Calculated properties

Experiment gives SiC (4H, P63mc) a thermal conductivity of 4.9 W/(cm K) (298 K, high purity) and a thermal conductivity of 345 W/(m K) (single crystal, along c, 300 K, semi-insulating). Experiment gives SiC (α, P63mc) a thermal conductivity of 490 W/(m K) (in the basal plane). With DFT-PBEsol, we obtain for 2H-SiC [P63mc] a min. optical phonon freq. at Γ (imag. as negative) of 253.3 1/cm, an average κ_L at 300 K of 499.1 W/(m·K), a 300 K lattice thermal conductivity (LTC) transverse to the c axis of 519.4 W/(m·K), a lattice thermal conductivity κ_L along c at 300 K of 458.7 W/(m·K) and an average lattice thermal conductivity of the isotopically pure crystal at 300 K of 564.5 W/(m·K).

With PET-OMAD-S (machine-learned potential), we obtain for magnesium zinc telluride (MgZnTe₂) [P3m1, no. 156] a volume per atom of 30.6 Å3/atom.

With DFT-r2SCAN, we obtain for gold zinc germanide (AuZnGe) [F4̄3m, no. 216] a ΔH_f of -0.06 eV per atom.

Experimentally, Mg2Si (Fm-3m) has a volume of 21.22 Å³/atom (diffraction). With DFT-PBEsol, we obtain for beta-dimagnesium silicide a volume per atom of 21.1 Å3/atom.

Calculations on potassium hexafluoroantimonate(V) (KSbF₆) [P312, no. 149] with DFT-PBEsol yield a ΔH_f of -2.56 eV per atom.

With DFT-r2SCAN, we obtain for CsRhF6 [R-3] a total magnetic moment per atom of 0.00 μB/atom.

Calculations on K₂ClBr [R3̄m, no. 166] (-3% biaxial strain in the (0001) plane, other dimensions held) with MACE-MPA-0+D3(BJ) (machine-learned potential) (remark: without LO-TO splitting) yield a highest phonon wavenumber at q = 0 (without LO–TO splitting) of 163 1/cm.

With DFT-r2SCAN, we obtain for Ba2ThO4 [Pbam] a ΔH_f of -3.40 eV per atom.

With PBEsol+U+V (U and V by linear response), we obtain for iron chromium oxide (FeCrO₃) [R3̄, no. 148] (element: Fe) a largest magnetic moment on any atom calculated with PBEsol+U+V of 3.86 μ_B.

When Ba3V2O8 (R-3m) is measured, the optical gap is 4.0 eV (rhombohedral, fundamental absorption boundary, optical absorption). Calculations on barium orthovanadate (Ba₃V₂O₈) [R3̄m, no. 166] with DFT-HSE06 yield a computed smallest direct band-gap energy E_g,dir of 5.55 eV.

Calculations on La₂NiO₃F₂ [Cccm, no. 66] with r2SCAN+U yield a computed band gap E_g of 3.24 eV.

Calculations on KSnSiH [P3m1, no. 156] with DFT-r2SCAN yield a computed band gap E_g of 1.45 eV.

With DFT-r2SCAN, we obtain for scandium cobalt carbide (Sc₂CoC₃) [Amm2, no. 38] a bulk elastic modulus of 191 GPa.

Calculations on lithium zinc aluminum sulfide (Li₃ZnAlS₄) [P2₁, no. 4] with r2SCAN, harmonic yield a lowest zone-centre optical mode frequency calculated with r2SCAN (negative if imaginary) of 67 1/cm, a max. phonon frequency at q = 0 (r2SCAN, without NAC) of 478 1/cm, a min. cell-doubling phonon freq. (r2SCAN, imaginary as negative) of 46 1/cm, a frequency of the leading phonon instability in r²SCAN (negative, 0 if no mode is unstable) of 0 1/cm, a highest phonon frequency calculated with r2SCAN of 507 1/cm and a centre of gravity of the r²SCAN vibrational density of states of 258 1/cm.

With r2SCAN+rVV10, we obtain for KAgV2O6 [C2/c] a total magnetic moment per atom of 0.00 μB/atom.

Calculations on cobalt manganese oxide (Co₃MnO₄) [Pmn2₁, no. 31] (transition: Curie) with r2SCAN+U fit to orders yield a Curie-Weiss temperature from energy mapping of -561 K.

Calculations on tetragonal LiYO2 [I41/amd] with PBE, averaged at 300 K yield an avg. m_h* of 1.01 mₑ.

With MACE-MPA-0+D3(BJ) (machine-learned potential), we obtain for potassium vanadium trifluoride (KVF₃) [Pm3̄m, no. 221] (on the lattice of KMgF3) a min. optical phonon freq. at Γ (imag. as negative) of 144.9 1/cm.

Calculations on gallium aluminum nitride (GaAlN₂) [R3m, no. 160] with DFT-PBEsol yield a lattice constant a of 3.138 Å, a lattice constant c of 15.37 Å, a mass per unit volume of 4.741 g/cm3 and a mean nearest-neighbour (NN) spacing of 1.905 Å.

With r2SCAN+U, we obtain for Fe4PdF15 [C2] a maximum altermagnetic splitting ΔE_max of 0.25 eV, an average altermagnetic spin splitting of 0.091 eV and an energy of the lowest non-altermagnetic order relative to the lowest altermagnetic order of 8.1 meV per magnetic atom.

Calculations on CdSb2O6 [P-31m] with DFT-PBEsol (remark: doubtful) yield a reciprocal of the direction-averaged inverse hole effective mass of 3.545 mₑ.

With DFT-HSE06, we obtain for AgNbO₂F₂ [Pc, no. 7] a computed band gap E_g of 4.03 eV.

Experiment gives Si (diamond, Fd-3m) at ambient pressure a smallest direct gap of 3.4 eV (approximate). Calculations on diamond cubic elemental silicon (at 3 GPa) with DFT (LDA) yield a computed minimum direct band gap of 2.540 eV.

With SevenNet-l3i5 (machine-learned potential), we obtain for intermetallic MnFePdNi [Pmmm, no. 47] a Voigt–Reuss–Hill shear modulus of 46.06 GPa, a Young's modulus (Voigt–Reuss–Hill average) of 122.3 GPa, an isotropic Poisson ratio (VRH) of 0.327, a longitudinal wave velocity of the polycrystalline aggregate of 4.459 km s⁻¹, a transverse sound velocity v_t of the polycrystalline aggregate of 2.259 km s⁻¹ and a θ_D from elastic constants of 323.2 K.